First-principles data

crystal & symmetry & case & functional & remark & result & measured \\
\hline
MnVF$_4$ & P2$_1$/c, no. 14 & - & r²SCAN+U & - & formation energy relative to the convex hull 2 meV per atom; theoretical density 3.92 g/cm3 & - \\
ThSi2-type BaGe$_2$ & I4$_1$/amd, no. 141 & - & AM05 & - & volume 27.3 Å³/atom & volume 27.76 Å³/atom (diffraction) \\
Mg$_2$Zn$_3$CdS$_2$Se$_4$ & P1, no. 1 & -1.5% equibiaxial strain in (100) & PET-OMat-S (machine-learned potential) & - & lowest optical phonon frequency at Γ (imaginary shown as negative) 50.13 cm-1 & - \\
Ca$_2$PdNbO$_6$ & P2$_1$/m, no. 11 & - & r²SCAN & - & ⟨V$_{Bader}$⟩(Ca) 11.4 Å^3; ⟨V$_{Bader}$⟩(Pd) 12.6 Å^3; ⟨V$_{Bader}$⟩(Nb) 8.8 Å^3; ⟨V$_{Bader}$⟩(O) 12.8 Å^3 & - \\
LaSc$_2$Cu$_2$Ga$_2$ & R-3m, no. 166 & - & r²SCAN & - & volume 20.2 Å³/atom & - \\
NaLi$_2$As & R3m, no. 160 & - & r²SCAN & doubtful & harmonic average of the effective mass of holes over crystal directions 0.385 mₑ & - \\
Sc2IrGe2 & P4/mbm & - & r²SCAN & - & theoretical density 8.20 g/cm3 & - \\
Na2HgSiO4 & I-42m & - & r²SCAN & without LO-TO splitting & highest Γ-point phonon frequency 879 cm-1 & - \\
calcite-type FeBO3 & R-3c & (10-14) surface & r²SCAN+U & - & γ$_{surf}$ 0.86 J/m^2 & - \\
MgBeTe$_2$ & I-42d, no. 122 & - & r²SCAN+rVV10 & - & ratio of bulk modulus to shear modulus 2.12; v$_l$ 4.25 km/s; transverse sound velocity 2.29 km/s; mean sound velocity v$_m$ 2.55 km/s; Debye temperature θ$_D$ 252 K; lower limit of lattice thermal conductivity 0.54 W/(m·K) & - \\
Ti2Co2In & Immm & - & r²SCAN with spin–orbit coupling & - & orbital moment per Ti atom (M ∥ c) -0.001 μ_B; orbital moment per Co atom (M ∥ c) 0.052 μ_B; Co orbital moment for magnetization along the a axis 0.040 μ_B & - \\
Cu2S & P43212 & - & r²SCAN with spin–orbit coupling & The undoped crystal's own electrons and holes change the coefficient by 10 μV/K or more up to 10¹⁹ per cm³ at 900 K, and the second set's often at heavier doping and lower temperature too. Those values, of which some even have their sign reversed, hang on the gap, and on giving electrons and holes the same relaxation time. r2SCAN usually makes a gap too narrow & undoped electrical conductivity over relaxation time along the a axis at 600 K 0.0019 ×10¹⁸ per Ω m s; undoped electrical conductivity over relaxation time along the a axis at 900 K 0.059 ×10¹⁸ per Ω m s; σ$_{cc}$/τ at zero doping and T = 600 K 0.0019 ×10¹⁸ per Ω m s; σ$_{cc}$/τ at zero doping and T = 900 K 0.059 ×10¹⁸ per Ω m s & - \\